AgGaSnSe4 in I-4, No. 82 / HSE06+D3 / V/N 25.7 Å³ per atom
TiNb3Mo5 in Imm2, No. 44 / r2SCAN / V/N 16.4 Å³ per atom
CoPtNiSi3 in R3m / PET-OMat-S (machine-learned potential) / V/N 13.9 Å³ per atom
Sc6N3SO2 in C2/m, No. 12 / PBEsol / V/N 12.0 Å³ per atom
CuMg2InSe4 in I-42m / r²SCANh / V/N 25.4 Å³ per atom
La2Pd3PtZn4 in P-4m2, No. 115 / r2SCAN / V/N 19.3 Å³ per atom
Ru3Co in Imm2, No. 44 / r2SCAN / V/N 12.9 Å³ per atom
dolerophanite (Cu2O(SO4)) / r2SCAN / V/N 11.9 Å³ per atom [measured: volume 11.94 Å³/atom (diffraction)]
Mg2Rh3Ge2 in R-3m, No. 166 / PBEsol / V/N 15.6 Å³ per atom
ZnWN2 in P63mc, at 10 GPa / mBEEF / V/N 10.2 Å³ per atom
V9O22 in P1, No. 1 / r²SCAN+U / V/N 11.8 Å³ per atom
LiYGe in P-62m, No. 189 / r2SCAN / V/N 20.5 Å³ per atom
C4SBr4 in Pc / r²SCAN+rVV10 / V/N 22.0 Å³ per atom [measured: C4SBr4 (Pca21): volume 23.19 Å³/atom (200 K, diffraction)]
NaLiZnS2 in P3m1 / r2SCAN / V/N 18.2 Å³ per atom
K2TaCl6 in Fm-3m, No. 225 / SevenNet-l3i5 (machine-learned potential) / V/N 29.5 Å³ per atom [measured: volume 27.72 Å³/atom (293 K, diffraction)]
FeAl2B2 in P4/mbm / r2SCAN / V/N 9.5 Å³ per atom